DFT-r2SCAN gives rhombohedral GaNaO12P3Ta [R3c] a mean atomic volume of 12.9 Å³ per atom. DFT (LDA) gives orthorhombic CaZn2 [Imma] a mean atomic volume of 19.1 Å³ per atom. DFT-PBEsol predicts that cubic CoCuZnZr [F-43m] has a mean atomic volume of 13.9 Å³ per atom. DFT-PBEsol gives orthorhombic ordered ZrTaSi0.75Ge0.25 [Amm2] (remark: doubtful: it relaxed to a cell whose proportions differ from the given one's by over 8%) a mean atomic volume of 17.9 Å³ per atom. r2SCAN+SOC predicts that tetragonal BMo [I41/amd] (at 6 GPa) has a mean atomic volume of 10.1 Å³ per atom. In experiments on BMo (I41/amd) at ambient pressure, the volume is 10.23 Å³/atom (diffraction). DFT-r2SCAN predicts that trigonal BCuTi [P-3m1] has a mean atomic volume of 11.5 Å³ per atom. CHGNet 0.3.0 (machine-learned potential) predicts that Sc3CoPt2 [P4/mmm] (+1.5% biaxial strain in the (001) plane) has a mean atomic volume of 17.2 Å³ per atom. r2SCAN+rVV10 gives tetragonal Au3Pt4Sn [I4/mmm] a mean atomic volume of 16.4 Å³ per atom.